Al₂Zn₂Cu₅ (C2/m)
functional: DFT (r2SCAN)
unsigned quadrupole coupling constant (QCC) of Al: 2.71 MHz
maximum aluminum nuclear quadrupole resonance (NQR) frequency: 0.811 MHz

SnTi₃C (Cmcm)
functional: RPBE
remark: −2.90 eV on another face
RPBE-calculated oxygen adsorption energy ΔE_O*: -2.33 eV

CrTi (P6₃/mmc)
functional: DFT (r2SCAN)
magnetic moment per atom: 0.00 Bohr magnetons per atom

WRbCsS₄ (P2₁/m)
functional: r2SCAN+rVV10
formation energy: -1.19 eV atom⁻¹

AmFr₂O₃ (Cmc2₁)
functional: DFT (r2SCAN)
me*: 9.00 mₑ

TiN (100)/Ca₂PI (101̄4) junction
functional: r2SCAN+rVV10
remark: this method failed a lab check: work of separation
work of separation (WoS): 0.696 J/m²

Ga₃AuY₂ (P3m1)
functional: DFT (r2SCAN)
magnetic moment per atom: 0.00 Bohr magnetons per atom

Ni₂LaSbP (P4/nmm)
functional: DFT (r2SCAN)
crystallographic density Dx: 7.57 g cm⁻³

RhV (Pmma), keeping the TaRh lattice
functional: PET-OMAD-S (machine-learned potential)
Voigt–Reuss–Hill shear modulus: 52.74 GPa
Hill-averaged Young's modulus: 139.2 GPa
polycrystalline Poisson's ratio ν (Hill average): 0.319
polycrystalline longitudinal sound velocity: 4.893 km s⁻¹
transverse acoustic velocity vT in polycrystalline form: 2.520 km s⁻¹
elastic Debye temperature θD: 337.8 K

InYTeS (R3m)
functional: r2SCAN+rVV10
electric field gradient Vzz at Y: 3.61 ×10²¹ V/m²
(Vxx − Vyy)/Vzz at the Y site: 0.00
electric field gradient Vzz at In: -4.21 ×10²¹ V/m²
(Vxx − Vyy)/Vzz at the In site: 0.00
unsigned quadrupole coupling constant (QCC) of In: 78.6 MHz
maximum indium nuclear quadrupole resonance (NQR) frequency: 13.1 MHz

LiClO₄·3H₂O (P6₃mc)
functional: r2SCAN+rVV10
bulk modulus: 27 GPa

SbSiSe₃(101̄4) (R3̄), outermost layer Se, subsurface Se, Sb and Si
functional: r2SCAN+rVV10
Se surface-atom displacement along the outward normal, referenced to the slab center: -0.01 Å

GaNiS₂ (R3m)
functional: DFT (r2SCAN)
L* value: 57
a* (CIELAB colour): 1
b* value: 0.00
CIELAB chroma C*: 1

AlAuPt₂ (P4/mmm)
functional: DFT (r2SCAN)
5d-projected local density of states at the Fermi level per eV per platinum atom: 0.17
5d-projected local density of states at the Fermi level per eV per gold atom: 0.043
3p-projected local density of states at the Fermi level per eV per aluminum atom: 0.086

Au₃Pd₂Mg₃ (Pmmm)
functional: DFT (r2SCAN)
rigidity modulus: 39.6 GPa
Young modulus: 107 GPa
Poisson ratio: 0.35
crystallographic density Dx: 11.1 g cm⁻³
inverse volume compressibility: 116 GPa
universal elastic anisotropy index: 1.0

AgCu2PS4 (I-42m), interstitial Ag, in the growth that favours it most
functional: r2SCAN with HSE06 band edges
remark: further charges may be stable
ΔEf(q = +1) with the Fermi energy at the VBM: 0.70 eV
ΔEf(q = 0) with the Fermi energy at the VBM: 2.57 eV
ΔEf(q = -1) with the Fermi energy at the VBM: 4.36 eV

Zn₂CuPd₅ (Pbam)
functional: DFT (r2SCAN)
shortest Pd–Cu bond length: 2.52 Å
shortest Pd–Zn bond length: 2.59 Å

AuCsF₅ (C2/m)
functional: PET-MAD-S 1.6 (machine-learned potential)
remark: without LO-TO splitting
top zone-centre optical mode: 588 1/cm

VNbAcO₆ (C2)
functional: r2SCAN+U
density of states effective mass for electrons: 13 mₑ
CB effective density of states at 300 K: 1.2e+21 cm⁻³
energy of the next same-spin conduction band above the lowest conduction band: 0.03 eV
energy separation to the opposite-spin conduction band minimum: 0.68 eV
effective mass (holes): 9.3 mₑ
mh* (DOS): 12 mₑ

TiSc₂Se₄ (Cmmm), keeping the Sc₂HfSe₄ lattice
functional: DFT-LDA
N(E) within ~0.2 eV of EF: 0.728 states/eV per atom

AlGa₂N₃ (Cmc2₁)
functional: hybrid DFT (HSE06)
computed minimum direct band gap: 4.02 eV
experimental value: AlGa2N3 (alloy, P63mc): band gap = 4.09 eV (film, photoluminescence peak)

Cr2CoIr (I4/mmm)
functional: DFT (r2SCAN)
remark: With all its spins parallel, the crystal lies 191 meV per spin above this order in r2SCAN, which is far less than in the model. So its spins don't follow the model, and none of these values can be relied on
θCW: -2190 K

BaSr4U3O14 (Cmce)
functional: r2SCAN shifted to the HSE06 gap + spin-orbit coupling
long-wavelength index of refraction: 1.94
high-frequency dielectric constant: 3.78
index of refraction at 589 nm: 1.99
long-wavelength birefringence: 0.022
refractive-index anisotropy at 589 nm: 0.017
Abbe value: 30

V₄MgO₁₀ (Amm2)
functional: HISS
largest local spin magnetic moment μ_spin: 0.783 Bohr magnetons

La2Pt4AsP3 (P-4m2)
functional: DFT (r2SCAN)
electric field gradient Vzz at La: -2.47 ×10²¹ V/m²
(Vxx − Vyy)/Vzz at the La site: 0.11
unsigned quadrupole coupling constant (QCC) of La: 12.3 MHz
maximum lanthanum nuclear quadrupole resonance (NQR) frequency: 2.64 MHz
electric field gradient Vzz at As: -7.07 ×10²¹ V/m²
(Vxx − Vyy)/Vzz at the As site: 0.00

In₅CoHf (P4/mmm), Cd at the In position (Cd_{In}) (12-fold site), 1-in-20 replacement
functional: rev-vdW-DF2
N(E) within ~0.4 eV of EF: 0.462 states/eV per atom

Ti₃FeBi₅O₁₅ (Cm)
functional: r2SCAN+U
distance to the convex hull: 24 meV atom⁻¹
crystallographic density Dx: 7.80 g cm⁻³
formation energy with SOC: -2.039 eV atom⁻¹

KNbO₃ (010) covered by hexagonal Co (101̄1)
functional: r2SCAN+rVV10 with HSE06 band edges
remark: this method failed a lab check: a barrier's change between two metals on one substrate
n-type SBH: -0.0336 eV
p-type SBH: 3.32 eV

RuMg₄Y₅ (P4/mmm)
functional: DFT (r2SCAN)
inverse volume compressibility: 48.5 GPa

PdIr₂Mg₃GdLa₂ (Amm2)
functional: DFT (r2SCAN)
DOS at EF: 0.59 per eV per atom

In₂Si₂O₇ (010) covered by PdGa (100)
functional: r2SCAN+rVV10 with HSE06 band edges
remark: this method failed a lab check: a barrier's change between two metals on one substrate
n-type SBH: 1.37 eV
p-type SBH: 3.41 eV

Nb₃Se₂ (I4/mmm)
functional: r2SCAN+rVV10
C11: 291 GPa
C12: 89.6 GPa
C13: 17.6 GPa
C33: 63.0 GPa
C44: 16.4 GPa
C66: 107 GPa